- TiS3 [Cmcm]: HSE06 computed band gap 1.00 eV; vs experimental value: TiS3 (P21/m): optical gap 1.0 eV (rounded literature value)
- thiospinel CoNi2S4 [No. 227]: r²SCAN J_s 0.080 T, Fermi-level spin polarization -52 %
- AgBr8K3Tl3 [No. 12]: r²SCAN+rVV10 E_above_hull 80 meV per atom, atomisation energy per atom 2.84 eV atom⁻¹, density 4.46 g cm⁻³, ΔE_f with SOC -1.143 eV atom⁻¹
- Na3O2Tl [No. 62]: r²SCAN electron effective mass for density of states calculations 1.2 m₀, N_c at 300 K 3.4e+19 cm⁻³, gap to the next-higher conduction band 0.18 eV, effective mass of holes 2.9 m₀, density of states effective mass of holes 5.9 m₀, effective DOS N_v (T = 300 K) 3.6e+20 cm⁻³
- CaZnP [C2/m], at 300 K: r²SCAN 50% thermal conductivity accumulation frequency at 100 nm grain size 73 1/cm, 90% thermal conductivity accumulation frequency at 100 nm grain size 191 1/cm
- Al5Co6Fe [No. 65]: r²SCAN √⟨u²⟩ per Cartesian component for Fe at 0 K 0.037 angstrom, √⟨u²⟩ per Cartesian component for Co at 0 K 0.037 angstrom, √⟨u²⟩ per Cartesian component for Al at 0 K 0.045 angstrom
- rhombohedral Ti8C5(0001) covered by hexagonal Cr2AlC(0001): r²SCAN+rVV10 ideal work of separation (W_sep) 5.55 J m-2, shortest distance across the interface 1.90 angstrom, contact potential -0.298 eV
- STe [No. 1]: r²SCAN+rVV10 valence-band hole effective mass at an angle of 30° to the reciprocal axis c* 0.19 m₀, hole eff. mass (28° from a) 0.63 m₀, effective mass of holes at 11° to the ac-plane normal 1.6 m₀